Simulation summary

At the r2SCAN meta-GGA level, Mn2P (space group P63/mmc) shows a formation energy from the elements of 0.07 eV/atom.
According to r2SCAN meta-GGA, CaSn₅ (space group Cmmm, no. 65) has a formation energy from the elements of -0.15 eV/atom.
At the rev-vdW-DF2 level, Sc₄Sn₃Ge (space group Pmm2, no. 25) shows a DOS within ~0.2 eV of EF of 0.604 states/eV per atom.
According to r2SCAN+U, MgMn2(BO3)2 (space group R3) has a B/G ratio of 2.33, a longitudinal sound velocity of 7.45 km s⁻¹, a transverse sound velocity of 3.89 km s⁻¹, a mean sound speed of 4.35 km s⁻¹, a Debye temperature of 601 K and a minimum lattice thermal conductivity of 1.8 W/m·K.
According to vdW-DF-cx, the (100) surface plane of Ta₂Nb (space group I4/mmm, no. 139) (11.5 Å slab) (remark: doubtful: it includes the strain energy of another functional's geometry) has a surface energy per unit area of 3.03 J m-2.
According to r2SCAN meta-GGA, Cu₁₂Ga₃Al (space group P4/mmm, no. 123) has a K0 of 150 GPa.
According to HSE06 hybrid DFT, EuAs₂O₆ (space group P-31m, no. 162) has a calculated band gap Eg of 0.89 eV.
According to r2SCAN+rVV10, BaVTe₃ (space group Cmc2₁, no. 36) has a volume per atom of 30.9 Å³/atom.
According to r2SCAN meta-GGA, Ni₃Si (space group Pmmn, no. 59) has a ρλ figure of merit along the worst transport axis of 12.7 ×10⁻¹⁶ Ω m².
According to r2SCAN meta-GGA, Ba₂Cu₃Zn (space group Fmmm, no. 69) has a spectral extent of optical hyperbolicity of 0.00 eV and a ⟨ε2^inter⟩ (800–2500 nm) of 26.
According to r2SCAN with HSE06 band edges, the NiSb/ZnTe(110) interface (remark: this method failed a lab check: a barrier's change between two contacts on one III–V crystal; this method failed a lab check: a barrier's change between two nitrides or other such compounds on Si or Ge) has an n-type barrier height of 1.11 eV and a p-type barrier height of 0.85 eV.
Measurements on AgSbS2 (Cc) find a volume of 23.17 Å³/atom (diffraction). According to r2SCAN meta-GGA, AgSbS₂ (space group C2/c, no. 15) has a volume per atom of 22.4 Å³/atom.
According to GGA-PBEsol, K2TeBr4I2 (space group C2/m) has a min. optical phonon freq. at Γ (imag. as negative) of 24.61 cm-1, an average ε∞ of 4.742 and a zero-frequency electronic refractive index (directional average) of 2.178.
According to r2SCAN with HSE06 band edges, calcium on the aluminum site (CaAl) in Ca₃Al₂As₄ (space group C2/c, no. 15) (in the growth regime where the defect forms most readily) has a defect formation energy E^f for a mid-gap Fermi level of 0.93 eV.
According to r2SCAN+U, SrCuPuO5 (space group C2/c) has an E_above_hull of 170 meV atom⁻¹ and a volumetric mass density of 6.59 g/cc.
At the DFT-LDA level, KLuO2 (space group P63/mmc) shows a min. optical phonon freq. at Γ (imag. as negative) of 44.90 cm-1, an average ε∞ of 3.804, a zero-frequency electronic refractive index (directional average) of 1.950 and a Δn (ne − no) of -0.158.
According to HSE06 hybrid DFT, the (010) surface plane of La₂Al₄O₉ (space group Pbam, no. 55) (La termination above 2 O and Al, from the bulk band edges) has an E_vac − E_CBM of -0.47 eV.
At the r2SCAN meta-GGA level, SrScPt₂Ga₂ (space group P-3m1, no. 164) shows a volume per atom of 20.7 Å³/atom.
According to r2SCAN and r2SCAN+rVV10, HgZnTe2 (space group Pmn21) has a static dielectric constant of 15.5.
At the MVS level, WMo3Se5Te3 (space group P1) shows a calculated largest eigenvalue gap in the neighborhood of the Fermi level of 0.777 eV and a calculated energy gap between occupied and unoccupied states of 0.777 eV.
According to r2SCAN meta-GGA, Mg₂SnS₄ (space group Pnma, no. 62) has a formation energy from the elements of -1.16 eV/atom.
At the r2SCAN+rVV10 level, Sc(0001) on NiSi(111) (MnP structure) (remark: this method failed its lab check) shows a work of separation of 4.03 J m-2, a work of adhesion (capped at twice the metal surface energy) of 3.00 J m-2 and a θc of 0 °.
According to r2SCAN+rVV10, CeScH₂Br₄ (space group P-6m2, no. 187) has a first-neighbor distance r(Ce–H) of 2.20 Å, a first-neighbor distance r(Sc–H) of 2.20 Å, a first-neighbor distance r(Sc–Br) of 2.83 Å and a first-neighbor distance r(Ce–Br) of 2.99 Å.
At the r2SCAN meta-GGA level, Li₂ZrWO₆ (space group R3, no. 146) shows a high-frequency dielectric constant ε∞ (r2SCAN) of 4.76.
At the r2SCAN meta-GGA level, CoNb on amorphous SiO2 (remark: a learned potential made the glass) shows a metal gate effective work function of 3.87 eV, a separated-electrode WF of 3.86 eV and a rigid work of separation of 1.73 J m-2.
According to r2SCAN meta-GGA, Mg₃Ir₃Ga₂B (space group P-62m, no. 189) has an interband contribution to ε2 at 0.5 eV of 55, an interband contribution to ε2 at 0.75 eV of 53, an interband contribution to ε2 at 1 eV of 28, an interband contribution to ε2 at 1.25 eV of 22, an interband contribution to ε2 at 1.5 eV of 19 and an interband contribution to ε2 at 2 eV of 15.
According to r2SCAN with spin–orbit coupling, holes in MgTeO3 (space group Pnma) has a maximum PF/τ at room temperature of 13 ×10¹⁰ W/(m K² s), a maximum PF/τ at 600 K of 28 ×10¹⁰ W/(m K² s) and a maximum PF/τ at 900 K of 35 ×10¹⁰ W/(m K² s).
According to PET-OMAD-S (machine-learned potential), Cs₂Rb₂BeP₂ (space group R-3m, no. 166) has a VRH shear modulus G of 4.33 GPa, an isotropic Young's modulus in the Voigt–Reuss–Hill (VRH) scheme of 11.89 GPa, an elastic stiffness c11 of 23.94 GPa, an elastic stiffness c12 of 11.92 GPa, an elastic stiffness c13 of 8.10 GPa and an elastic stiffness c33 of 35.54 GPa.
At the r2SCAN meta-GGA level, ZrTi₂Ga₅ (space group I4/mmm, no. 139) shows an elastic stiffness C11 of 199 GPa, an elastic stiffness C12 of 80.3 GPa, an elastic stiffness C13 of 68.9 GPa, an elastic stiffness C33 of 214 GPa, an elastic stiffness C44 of 90.0 GPa and an elastic stiffness C66 of 82.2 GPa.
At the HSE03 level, Ca₂RuIrO₆ (space group C2/m, no. 12) (remark: doubtful) shows a maximum site-projected spin moment of 1.576 μB.
At the r2SCAN+U level, AgCoO2 (space group P63/mmc) shows an average phonon frequency of the Ag atoms of 141 cm-1, an average phonon frequency of the Co atoms of 352 cm-1 and an average phonon frequency of the O atoms of 533 cm-1.
At the r2SCAN meta-GGA level, Ag₄GeO₅ (space group I4, no. 79) shows an E_above_hull of 80 meV atom⁻¹, an E_coh of 3.53 eV/atom and a volumetric mass density of 7.48 g/cc.